r2SCAN+rVV10 gives monoclinic AgBaAsSe3 (C2/m, No. 12) a calculated Eg of 0.85 eV.

hybrid DFT (HSE06) gives triclinic PuH2I3 (P-1, No. 2) a calculated Eg of 2.58 eV.

r2SCAN+rVV10 predicts that FrMg4Bi2Sb (P4/mmm) has a calculated Eg of 1.18 eV.

LAK gives wolframite-type scandium tantalate (P2/c, No. 13) a calculated Eg of 4.86 eV.

r2SCAN+U gives monoclinic RhCoYb2O6 (C2/m, No. 12) a calculated Eg of 0.20 eV.

hybrid DFT (HSE06) gives tetragonal Mn2Cs3Br7 (I4/mmm, No. 139) a calculated Eg of 4.41 eV.

HISS predicts that La3RuSn (P21/m) has a calculated Eg of 0.00 eV.

hybrid DFT (HSE06) gives tetragonal TaCaNO2 (I4/mcm, No. 140) a calculated Eg of 2.30 eV. As measured, TaCaNO2 (orthorhombic perovskite, Pnma) has a band gap of 2.47 eV (powder, UV-vis diffuse reflectance).